Calculated properties

KSiO2H in Cmcm was studied in TASK (remark: doubtful), where its CBM effective mass equals 5.31 mₑ.

Cs6AgAuO2 in P-6m2 was studied in DFT-PBEsol, where its V/N equals 37 Å3/atom.

Within DFT-HSE06, La2B4O9 in P-1 is found to have a theoretical E_gap of 6.9 eV.

Within r²SCAN+rVV10, Hf5Te4(100) [I4/m] grown on GdNbO4(010) [C2/c] (remark: this method failed a lab check: work of separation) is found to have a W_sep of 0.51 J m⁻².

As measured, Co3O4 (Fd-3m) has a volume of 9.43 Å³/atom (296 K, diffraction). Co3O4 (cobalt(II,III) oxide) in Fd-3m was studied in r²SCAN+U, where its V/N equals 9 Å3/atom.

Within HISS, ordered RuGe0.25Si0.75 in R3 (at 4 GPa) is found to have a theoretical E_gap of 0.9 eV.

The (0 0 1) surface of Ni3Si4 in C2/m (13.5 Å film) was studied in HISS (remark: doubtful: it includes the strain energy of another functional's geometry), where its surface energy σ equals 1.6 J m⁻².

Experiment gives Al2SiO5 (Pnnm) a band gap of 9.2 eV (andalusite, 300 K, normal-incidence specular reflectance). Within DFT-r2SCAN, andalusite (Al2SiO5) is found to have a theoretical E_gap of 5.7 eV.

The point defect F_Te in ordered CdTe0.25Se0.75 in R3m (in the growth that favours it most) was studied in r²SCAN+rVV10 with HSE06 band edges, where its E_form at the VBM (q = +1) equals 0.01 eV, its E_form at the VBM (q = 0) equals 0.91 eV and its E_form at the VBM (q = -1) equals 1.88 eV.

Na7O3(OH) in R3m was studied in r²SCAN+rVV10, where its D_calc equals 2.29 g/cc, its decomposition energy (negative if stable) equals 46 meV per atom and its cohesive energy equals 3.16 eV/atom.

Within DFT-HSE06, TbLuCu2O2Se2 in P4mm (remark: 4f levels left out) is found to have a theoretical direct gap Eg^dir of 2.28 eV.

Cu2NiO4 in Fdd2 was studied in r²SCAN+U, where its mean local plus induced spin moment per Ni atom equals 2 Bohr magnetons.

Within DFT-r2SCAN, RbAg2F4 in P21/m is found to have a D_calc of 5.46 g/cc, a decomposition energy (negative if stable) of 43 meV per atom, a cohesive energy of 3.17 eV/atom and a DOS(EF) of 0.11 per eV per atom.

Within DFT-r2SCAN, LTO Nd2NiO4 is found to have a Néel temperature excluding 4f moments of 235 K, a magnetic ordering temperature in the mean-field approximation with 4f moments omitted of 535 K and a paramagnetic Curie temperature θp with 4f moments omitted of -491 K.

Within DFT-r2SCAN, a Re/In2AsP(001) Schottky junction is found to have an interfacial energy γ of 1.28 J m⁻².

Within DFT-HSE06, the (0 1 1) surface of V2SiO5 in Fddd (terminated by half a plane of V, with O beneath, from the bulk band edges) is found to have an E_vac − E_CBM of 3.4 eV.

Measurements on GdScO3 (Pnma) find a static permittivity of 21 (orthorhombic perovskite, single crystal, 298 K). Within r²SCAN, with HSE06's ε∞, perovskite gadolinium scandate is found to have a static εr of 26.

TiSn(BO3)2 in R-3 was studied in DFT-HSE06, where its ΔHf equals -2.4 eV/atom.

Within DFT-r2SCAN, TiNiGe2 in P4/nmm is found to have a main component Vzz of the EFG tensor at Ti of -1.04 ×10²¹ V/m², a quadrupole asymmetry parameter for titanium of 0.00, a size of the Ti NMR quadrupolar coupling CQ of 6.23 MHz, a highest ν_NQR(Ti) of 1.33 MHz, a main component Vzz of the EFG tensor at Ni of -0.28 ×10²¹ V/m² and a quadrupole asymmetry parameter for nickel of 0.00.

LaAg2O4 in C2/c was studied in DFT-r2SCAN, where its CBM effective mass equals 3.00 mₑ.

Experimentally, InTaO4 (P2/c) has a bulk modulus of 179 GPa (powder, X-ray diffraction under pressure). Within rev-vdW-DF2, wolframite indium tantalate in P2/c is found to have a bulk modulus K of 175 GPa.

The (1 0 0) surface of VMo4 in C2/m (6.3 Å film) was studied in DFT (LDA) (remark: doubtful: it includes the strain energy of another functional's geometry), where its surface energy σ equals 3.4 J m⁻².

C6H11I3N2 in P-1 was studied in r²SCAN + SOC, where its VB spin splitting equals 0.00 meV, its coefficient α of the SOC-induced valence-band spin splitting equals 0.00 eV Å, its spin-splitting energy ΔE (CB) equals 0.00 meV and its k-linear conduction-band spin-splitting coefficient equals 0.00 eV Å.

Within DFT-PBEsol, Tl2SrZn2S4 in C2/m is found to have a shear sound speed (polycrystalline) of 1.428 km/s and a Debye characteristic temperature from elastic data of 164.2 K.